VWTa2Te8 [#156], -1.6% biaxial strain parallel to (0001)
functional: hybrid DFT (HSE06)
calculated bandgap: 0.00 eV

LaAgSb [P-6m2]
functional: BEEF-vdW
calculated bandgap: 0.00 eV

ordered Sr0.5Ca0.5RuO3 [#123]
functional: mTASK
calculated bandgap: 0.00 eV

high-temperature tetragonal niobium oxyphosphate
functional: r²SCAN+D3(BJ)-ATM
calculated bandgap: 3.73 eV

ZnHf24Ge16 [#83], non-spin-polarized
functional: DFT (r2SCAN)
calculated bandgap: 0.00 eV

Ru2Co3Ni [P3m1], (11-20) surface, 5.2 Å film
functional: hybrid DFT (HSE06)
calculated bandgap: 0.00 eV

Ga2InSb3 [#119]
functional: hybrid DFT (HSE06)
calculated bandgap: 0.42 eV

SnCu2LaGe [#107]
functional: HISS
calculated bandgap: 0.00 eV

Be13Se15 [Pmmn]
functional: hybrid DFT (HSE06)
calculated bandgap: 0.82 eV

SbSe [#164]
functional: hybrid DFT (HSE06)
calculated bandgap: 0.00 eV

Hg3SnSTe3 [#25]
functional: hybrid DFT (HSE06)
calculated bandgap: 0.00 eV

BiAlNaH [#186]
functional: DD-PBE0
calculated bandgap: 1.43 eV

RbCuThS3 [Cmcm]
functional: hybrid DFT (HSE06)
calculated bandgap: 2.99 eV

Zn2ScLa [#123]
functional: hybrid DFT (HSE06)
calculated bandgap: 0.00 eV

BeO2 (beryllium peroxide) [#205]
functional: DFT (r2SCAN)
calculated bandgap: 4.71 eV

CeNa2GeSe4 [#10]
functional: r²SCAN+rVV10
calculated bandgap: 0.43 eV

Nb6WPt [I4/mmm], (100) surface, 4.6 Å film
functional: DFT (PBEsol)
calculated bandgap: 0.00 eV

PuPaN2Se [#107]
functional: hybrid DFT (HSE06)
calculated bandgap: 1.56 eV

SrBa2Cl6 [#189], [1-100], [0001] shear strain component = +4.5%
functional: DFT (LDA)
calculated bandgap: 4.13 eV

Al2CuAu6 [#12], +3.6% biaxial strain parallel to (001)
functional: hybrid DFT (HSE06)
calculated bandgap: 0.00 eV

Ga2O3 (gallium(III) oxide) [#148], external pressure of 6 GPa
functional: hybrid DFT (HSE06)
calculated bandgap: 4.90 eV
measured: Ga2O3 (β, C2/m) at ambient pressure: band gap 4.85 eV

Pb2Cs2TeS2 [#12]
functional: r²SCAN+rVV10
calculated bandgap: 1.26 eV

C4H9N7 [#11]
functional: HSE06+D3(BJ)
calculated bandgap: 6.49 eV

AuAg3Se2 [#155], ε_[11-20] = -1%, uniaxial
functional: hybrid DFT (HSE06)
calculated bandgap: 0.61 eV
measured: unstrained AuAg3Se2 (I4132): band gap 0.9 eV (powder, diffuse reflectance)